Computed values

DFT (r2SCAN) run on barium neptunium hafnium oxide Ba2NpHfO6 (C2/m) finished: average volume per atom = 15.8 A^3/atom
r2SCAN+rVV10 with HSE06 band edges run on Fm-3m Au (111)/P63mc CdSe (0001)A (remark: this method failed a lab check: a barrier's change between two metals on one substrate) finished: n-type SBH = 0.50 eV, p-type SBH = 0.95 eV [experimental value: Au on CdSe: Schottky barrier for electrons 0.49 eV (300 K, n-type)]
DFT (r2SCAN) run on RhNb3S6 (P-1) finished: CIE 1976 lightness = 69, CIE 1976 a* coordinate = 3, color parameter b* = 0.00, CIE 1976 a,b chroma = 3
r2SCAN+rVV10 run on magnesium zirconium tin oxide MgZrSnO4 (Pc) finished: ρ = 5.21 g/cm^3, energy relative to competing phases = 83 meV/atom, crystal binding energy relative to isolated atoms = 6.07 eV/atom
DFT (r2SCAN) run on Rh5AgZn6 (Immm) finished: bulk modulus B_0 = 179 GPa
r2SCAN and r2SCAN+rVV10 run on ordered Mg0.5Zn0.5Se (Pmc21) (remark: signs depend on the cell's orientation) finished: bare electronic contribution to r33 = -1.31 pm/V, bare electronic contribution to r42 = 0.66 pm/V, bare electronic contribution to r23 = 0.68 pm/V, bare electronic contribution to r13 = 0.57 pm/V, bare electronic contribution to r51 = 0.57 pm/V
DFT (PBEsol) run on lithium lutetium ruthenium oxide LiLu2RuO6 (P21/c) (remark: doubtful: the gap is so narrow that the bands may be crossed or inverted) finished: theoretical band-gap energy = 0.06 eV
PET-OMat-S (machine-learned potential) run on V-Ru-Pt-Au compound VRuPtAu (Pmmm) finished: frequency of the lowest Γ-point optical mode (negative values denote imaginary frequencies) = -60.26 cm^-1
DFT (r2SCAN) run on maucherite Ni11As8 finished: DOS at E_F = 0.48 per eV per atom
r2SCAN+rVV10 run on potassium beryllium vanadium selenide K2BeVSe4 (Fddd) finished: electron occupation of the 3p subshell per potassium atom = 6.0, K 3p-band center vs. E_F (occupied states) = -14.55 eV, electron occupation of the 3d subshell per vanadium atom = 3.7, V 3d-band center vs. E_F (occupied states) = -2.67 eV, electron occupation of the 4p subshell per selenium atom = 4.7, Se 4p-band center vs. E_F (occupied states) = -3.04 eV
r2SCAN+SOC run on HfNb2RuN4 (P3m1) finished: average volume per atom = 11.0 A^3/atom
DFT (r2SCAN) run on C14 Laves phase TiCr2, -1% biaxial strain in the (0001) plane finished: unit-cell edge length a = 4.806 Å, cell length c = 7.866 Å, ρ = 6.409 g/cm^3, nearest-neighbor distance averaged over all atoms = 2.513 Å, minimum distance from Ti to its nearest neighbors = 2.796 Å, longest Ti bond length in the first coordination shell = 2.981 Å [experimental value: unstrained TiCr2 (P63/mmc): a = 4.942, c = 7.992 Å (powder XRD)]
DFT (r2SCAN) run on TiP2S6 (Fdd2) finished: mean Bader basin volume V_Bader of Ti = 9.0 Å³, mean Bader basin volume V_Bader of P = 11.0 Å³, mean Bader basin volume V_Bader of S = 32.7 Å³
DFT (PBEsol) run on CaNiSi2 (R-3m) finished: bulk modulus B_0 = 91 GPa
DFT (PBEsol) run on Nb6As5P (P-62m) finished: frequency of the lowest Γ-point optical mode (negative values denote imaginary frequencies) = 133.2 cm^-1
SevenNet-0+D3(BJ) (machine-learned potential) run on Ba2CaB2Se4O2 (P-1) (remark: without LO-TO splitting) finished: highest optical phonon frequency at Γ = 1280 cm^-1
r2SCAN+U run on iron gold oxide FeAuO4 (I41md), at 300 K finished: size of cubic forces relative to harmonic forces in per cent for classical thermal motion = 14, percentage share of four-phonon interactions in the scattering of heat-conducting phonons = 12, coherence contribution to lattice thermal conductivity in percent = 2
hybrid DFT (HSE06) run on yttrium magnesium chromium oxide YMg30CrO32 (P4/mmm) finished: largest unsigned sphere-projected magnetic moment among chromium sites = 3.84 μ_B
DFT (r2SCAN) run on La2NiGa10 (I4/mmm), (101) surface, ending in La over Ga and, on the other side, ending in Ga over Ga, Ga, Ga, Ga, Ga and Ga finished: average surface energy = 1.00 J m-2, mean direction-averaged surface stress (tensile positive) = 1.6 N/m
DFT (r2SCAN) run on Hf6Fe5Ir (Cmmm) finished: DOS at E_F = 0.34 per eV per atom
DFT (r2SCAN) run on Nb-Fe-Ni-Ru compound NbFeNiRu (Pmmm) finished: reflectivity (450 nm) = 64 %, reflectivity (550 nm) = 65 %, reflectivity (633 nm) = 64 %, reflectivity (650 nm) = 64 %
DFT (r2SCAN) run on La-Ni-Ga compound LaNi2Ga (Pmma) finished: ε_1 at 633 nm = -2.6, dielectric loss factor ε″ at 633 nm wavelength = 16
DFT (PBEsol) run on Na2Sr2ZnHgBi2 (P-4m2), 3 + 3 superlattice (remark: doubtful: the gap is so narrow that the bands may be inverted) finished: harmonic mean of the directional hole effective masses = 0.236 m₀
r2SCAN+rVV10 run on magnesium tin selenide Mg4SnSe6 (Cc) finished: tin electric field gradient (V_zz) = -6.82 ×10²¹ V/m², Sn quadrupolar asymmetry parameter η_Q = 0.97
DFT (r2SCAN) run on Ba-Ag-Ga compound Ba2AgGa7 (P-4m2) finished: interband imaginary permittivity ε″ at 3 eV = 17, interband imaginary permittivity ε″ at 5 eV = 5.7
hybrid DFT (HSE06) run on iridium germanide Ir3Ge (I4/mcm) finished: bulk modulus B_0 = 323 GPa
r2SCAN with HSE06 band edges run on lead zirconium titanium oxide Pb4ZrTi3O12 (I4mm), F_O, site 2a at 0 0 0.06, in the growth that favours it most (remark: further charges may be stable) finished: defect formation energy at the valence band maximum (q = +1) = -1.69 eV
DFT (r2SCAN) run on Sr2CuGe2O7 (P-421m) finished: strontium electric field gradient (V_zz) = -7.77 ×10²¹ V/m², Sr quadrupolar asymmetry parameter η_Q = 0.11, unsigned quadrupole coupling constant (QCC) of Sr = 57.3 MHz, maximum strontium nuclear quadrupole resonance (NQR) frequency = 9.54 MHz, copper electric field gradient (V_zz) = -20.7 ×10²¹ V/m², Cu quadrupolar asymmetry parameter η_Q = 0.00
DFT (r2SCAN) run on yttrium indium sulfide Y3InS6 (Ia-3) finished: magnetization M = 0.00 Bohr magnetons per atom
r2SCAN+rVV10 run on La5Si2As2 (Cmce) finished: electron occupation of the 5d subshell per lanthanum atom = 2.1, electron occupation of the 4f subshell per lanthanum atom = 0.2, La 4f-band center vs. E_F (occupied states) = -1.74 eV, electron occupation of the 3p subshell per silicon atom = 2.9, Si 3p-band center vs. E_F (occupied states) = -2.02 eV, electron occupation of the 4s subshell per arsenic atom = 1.5
DFT (r2SCAN) run on WHfMoO6 (P312) finished: average volume per atom = 11.4 A^3/atom
r2SCAN with HSE06 band edges run on MgSnP2 (I-42d), Co on Sn's site finished: number of unpaired electrons per defect of charge +1 = 0.00, number of unpaired electrons per defect of charge 0 = 1, number of unpaired electrons per defect of charge -2 = 3